{"formula": "fcc Al", "case": "at 6 GPa", "xc": "r2SCAN", "DOS near E_F (about ±0.2 eV) [states/eV per atom]": 0.335, "mean magnitude of the group velocity on the Fermi surface [10⁵ m/s]": 15.41, "isotropically averaged Drude plasma energy [eV]": 12.39, "direction-averaged ρλ [10⁻¹⁶ Ω m²]": 5.408, "expt.": "Al (Fm-3m) at ambient pressure: plasma energy 12.5 eV (298 K, intraband Drude strength, optical), product of resistivity and mean free path 7.6 10⁻¹⁶ Ω m² (single crystal, by Fuchs' model, residual resistivity against thickness)"}
{"formula": "TaSbS2", "sg": "P-6m2", "xc": "r2SCAN", "DOS near E_F (about ±0.2 eV) [states/eV per atom]": 0.246}
{"formula": "face-centered cubic Mo", "xc": "PBEsol", "DOS near E_F (about ±0.2 eV) [states/eV per atom]": 1.250, "mean magnitude of the group velocity on the Fermi surface [10⁵ m/s]": 5.513, "structural energy difference ΔE relative to the bcc phase [meV per atom]": 433.1}
{"formula": "VNbCN", "sg": "Pmm2", "case": "on the lattice of TaNbCN", "xc": "PBE", "DOS near E_F (about ±0.2 eV) [states/eV per atom]": 0.833, "mean magnitude of the group velocity on the Fermi surface [10⁵ m/s]": 2.303}
{"formula": "IrO2(100)", "sg": "P42/mnm", "case": "6.8 Å film", "xc": "PBE", "DOS near E_F (about ±0.2 eV) [states/eV per atom]": 0.823}
{"formula": "CrB-type NiB", "case": "at 6 GPa", "xc": "LDA (VWN)", "DOS near E_F (about ±0.2 eV) [states/eV per atom]": 0.274, "mean magnitude of the group velocity on the Fermi surface [10⁵ m/s]": 4.891}
{"formula": "rutile OsO2", "xc": "PBEsol", "remark": "doubtful", "DOS near E_F (about ±0.2 eV) [states/eV per atom]": 0.471}
{"formula": "gamma-CuTi-type ZrAg", "case": "at 3 GPa", "xc": "PBEsol", "DOS near E_F (about ±0.2 eV) [states/eV per atom]": 0.547, "mean magnitude of the group velocity on the Fermi surface [10⁵ m/s]": 5.070, "isotropically averaged Drude plasma energy [eV]": 4.681, "intraband plasma frequency ω_p (E ∥ ab) [eV]": 4.795, "free-carrier plasma energy in the c direction [eV]": 4.444, "direction-averaged ρλ [10⁻¹⁶ Ω m²]": 12.50}
{"formula": "D019 Ti3In", "xc": "PBEsol", "remark": "doubtful", "DOS near E_F (about ±0.2 eV) [states/eV per atom]": 0.867}
{"formula": "L12 Pt3Lu", "xc": "PBEsol", "DOS near E_F (about ±0.2 eV) [states/eV per atom]": 0.673, "mean magnitude of the group velocity on the Fermi surface [10⁵ m/s]": 4.042, "isotropically averaged Drude plasma energy [eV]": 4.923, "direction-averaged ρλ [10⁻¹⁶ Ω m²]": 10.23}
{"formula": "NiZnSn2", "sg": "P-3m1", "case": "(10-10) surface, 11.0 Å film", "xc": "PBE", "DOS near E_F (about ±0.2 eV) [states/eV per atom]": 0.478}
{"formula": "WVC2", "sg": "P-3m1", "xc": "r2SCAN", "DOS near E_F (about ±0.2 eV) [states/eV per atom]": 0.631, "mean magnitude of the group velocity on the Fermi surface [10⁵ m/s]": 3.441, "Voigt–Reuss–Hill shear modulus [GPa]": 215.1, "Hill-averaged Young's modulus [GPa]": 532.1, "elastic constant C11 [GPa]": 559.0, "elastic constant C12 [GPa]": 128.2}
{"formula": "Cr3Si-type Nb3Sb", "case": "+2% biaxial strain in the (111) plane", "xc": "rev-vdW-DF2", "DOS near E_F (about ±0.2 eV) [states/eV per atom]": 0.589, "total energy per atom referenced to zero strain [meV per atom]": 11.58, "average in-plane normal stress (+ tensile, − compressive) [GPa]": 4.935}
{"formula": "PtCuSn2", "sg": "Pnnm", "xc": "optB86b-vdW", "DOS near E_F (about ±0.2 eV) [states/eV per atom]": 0.387}
{"formula": "Pt2La", "sg": "Fd-3m", "case": "on the lattice of Mg2La", "xc": "PBE", "remark": "doubtful", "DOS near E_F (about ±0.2 eV) [states/eV per atom]": 0.510}
{"formula": "KTiS2", "sg": "P-3m1", "xc": "r2SCAN", "DOS near E_F (about ±0.2 eV) [states/eV per atom]": 0.730, "mean magnitude of the group velocity on the Fermi surface [10⁵ m/s]": 2.619, "Voigt–Reuss–Hill shear modulus [GPa]": 37.11, "Hill-averaged Young's modulus [GPa]": 92.61, "elastic constant C11 [GPa]": 107.4, "elastic constant C12 [GPa]": 34.94}
{"formula": "TaTi2C3", "sg": "P-3m1", "xc": "PBE", "DOS near E_F (about ±0.2 eV) [states/eV per atom]": 0.260}
{"formula": "Li2RhGa", "sg": "F-43m", "case": "on the lattice of Li2AuGa", "xc": "PBEsol", "DOS near E_F (about ±0.2 eV) [states/eV per atom]": 0.362, "mean magnitude of the group velocity on the Fermi surface [10⁵ m/s]": 7.187}
{"formula": "NbMoRuC", "sg": "P-6m2", "xc": "PBEsol", "DOS near E_F (about ±0.2 eV) [states/eV per atom]": 0.588, "Voigt–Reuss–Hill shear modulus [GPa]": 120.0, "Hill-averaged Young's modulus [GPa]": 314.7, "elastic constant C11 [GPa]": 466.5, "elastic constant C12 [GPa]": 162.9, "elastic constant C13 [GPa]": 186.3}
{"formula": "MnSiSb2", "sg": "P3m1", "case": "(11-20) surface, 5.9 Å film", "xc": "LDA", "remark": "doubtful", "DOS near E_F (about ±0.2 eV) [states/eV per atom]": 0.339, "spin polarization near E_F [%]": 46.96, "largest atomic spin magnetic moment [Bohr magnetons]": 2.486}
{"formula": "niggliite (PtSn)", "xc": "r2SCAN", "DOS near E_F (about ±0.2 eV) [states/eV per atom]": 0.345, "mean magnitude of the group velocity on the Fermi surface [10⁵ m/s]": 10.23}
{"formula": "Na4Rh2HgSi", "sg": "R3m", "xc": "r2SCAN", "DOS near E_F (about ±0.2 eV) [states/eV per atom]": 0.391}
{"formula": "epsilon-ZrH2", "sg": "I4/mmm", "case": "at 10 GPa", "xc": "r2SCAN", "DOS near E_F (about ±0.2 eV) [states/eV per atom]": 0.169, "mean magnitude of the group velocity on the Fermi surface [10⁵ m/s]": 5.016}
{"formula": "TiMo", "sg": "P21/m", "xc": "r2SCAN", "DOS near E_F (about ±0.2 eV) [states/eV per atom]": 1.056, "mean magnitude of the group velocity on the Fermi surface [10⁵ m/s]": 3.456, "isotropically averaged Drude plasma energy [eV]": 5.127, "direction-averaged ρλ [10⁻¹⁶ Ω m²]": 8.068}
{"formula": "HfTaC", "sg": "P3m1", "case": "on the lattice of HfMoC", "xc": "PBEsol", "DOS near E_F (about ±0.2 eV) [states/eV per atom]": 0.838, "mean magnitude of the group velocity on the Fermi surface [10⁵ m/s]": 3.317, "isotropically averaged Drude plasma energy [eV]": 4.785, "intraband plasma frequency ω_p (E ∥ ab) [eV]": 4.894, "free-carrier plasma energy in the c direction [eV]": 4.560, "direction-averaged ρλ [10⁻¹⁶ Ω m²]": 8.313}
{"formula": "WN", "sg": "P63/mmc", "case": "on the lattice of NbN", "xc": "PBE", "DOS near E_F (about ±0.2 eV) [states/eV per atom]": 0.719, "mean magnitude of the group velocity on the Fermi surface [10⁵ m/s]": 4.299}
{"formula": "AgAl3", "sg": "P-3m1", "xc": "r2SCAN", "DOS near E_F (about ±0.2 eV) [states/eV per atom]": 0.323, "mean magnitude of the group velocity on the Fermi surface [10⁵ m/s]": 11.04}
{"formula": "RhTe", "sg": "P63/mmc", "xc": "AM05", "DOS near E_F (about ±0.2 eV) [states/eV per atom]": 0.632}
{"formula": "Co2ZrSi2", "sg": "I4/mmm", "case": "at 5 GPa", "xc": "LDA", "DOS near E_F (about ±0.2 eV) [states/eV per atom]": 0.484}
{"formula": "ordered AgIn0.5Ga0.5", "sg": "P4/mmm", "case": "on the lattice of Ag2InSn", "xc": "LDA", "DOS near E_F (about ±0.2 eV) [states/eV per atom]": 0.347, "mean magnitude of the group velocity on the Fermi surface [10⁵ m/s]": 11.53}
{"formula": "Mo2CGe", "sg": "P63/mmc", "xc": "AM05", "DOS near E_F (about ±0.2 eV) [states/eV per atom]": 0.554}
{"formula": "LaIrSi3", "sg": "I4mm", "case": "-1% biaxial strain in the (001) plane", "xc": "PBEsol", "DOS near E_F (about ±0.2 eV) [states/eV per atom]": 0.316, "isotropically averaged Drude plasma energy [eV]": 3.945, "intraband plasma frequency ω_p (E ∥ ab) [eV]": 4.008, "free-carrier plasma energy in the c direction [eV]": 3.817, "direction-averaged ρλ [10⁻¹⁶ Ω m²]": 18.96, "ρ_0λ within the basal plane [10⁻¹⁶ Ω m²]": 18.77}